First-principles data

GW (G₀W₀@PBEsol) gives ordered Ge₀.₅Si₀.₅C (P-4m2) a calculated min. direct gap of 2.610 eV. r2SCAN predicts that NdZn₅ (P6/mmm) has a D_calc of 7.57 g/cm3, a signed distance to the hull of all other phases (positive above) of -5 meV atom⁻¹ and a DOS at EF of 0.33 per eV per atom. r²SCAN linear response, mean field gives IMnS (Pmmn) (transition: Curie) a mean-field TC from linear-response exchange parameters of 564 K. r2SCAN predicts that the (0001) surface of Ba5NiPd3Cu (P63mc) (no spin) has a surface energy γ of 0.6 J/m2. r2SCAN predicts that CaIn₂Te₄ (Cccm) has a formation enthalpy of -0.8 eV atom⁻¹. When unstrained CdS (sphalerite, F-43m) is measured, the band gap is 2.4 eV. HSE06 gives cubic CdS (F-43m) ((001) plane strained biaxially by -1.2%) a calculated min. direct gap of 1.841 eV. r2SCAN gives Cu₂Te₂Tl (I4/mmm) a cell volume per atom of 25 A^3/atom. Experiment gives Cu3S4Sb (I-42m) a volume of 19.55 Å³/atom (diffraction). PBEsol predicts that famatinite Cu₃S₄Sb (I-42m) has a cell volume per atom of 19 A^3/atom. GLLB-SC gives HfZrSe4 (P21/m) a hole effective mass (harmonic mean over directions) of 0.534 m_0. revPBE predicts that C₂SiTi (P3m1) has a hole effective mass (harmonic mean over directions) of 0.380 m_0. r2SCAN gives AlNi₃O₈Tl (R-3m) a total magnetic moment per atom of 0.0 μB/atom. PBE gives H₃ISr₂ (P-3m1) ([1-100] axis strained by +2%, remaining dimensions unchanged) a static dielectric constant of 14. When N4Si3 (c (cubic), Fd-3m) is measured, the band gap is 4.8 eV. HSE06+D3(BJ) predicts that beta-N₄Si₃ (P63 before optimization) has a calculated min. direct gap of 6.004 eV and an E − E(P63/m) of 0.00 meV atom⁻¹. r²SCAN+rVV10 predicts that K₂Mo₅ReS₆ (Pm) has a D_calc of 5.41 g/cm3, a signed distance to the hull of all other phases (positive above) of 57 meV atom⁻¹, a cohesive energy per atom of 5.02 eV atom⁻¹ and a DOS at EF of 0.26 per eV per atom. r2SCAN predicts that AgCd (Pm-3m) has a compression modulus of 88 GPa. In the lab, Ge2Mn6Sn4Y (P6/mmm) shows an ordered moment of 2.19 μB (hexagonal, Ge on 2c, single crystal, for Mn, 1.5 K, single-crystal neutron diffraction). r2SCAN gives Ge₂Mn₆Sn₄Y (P6/mmm) a site magnetic moment (max.) of 3.58 μ_B and an absolute DOS spin polarization at EF of 51 %.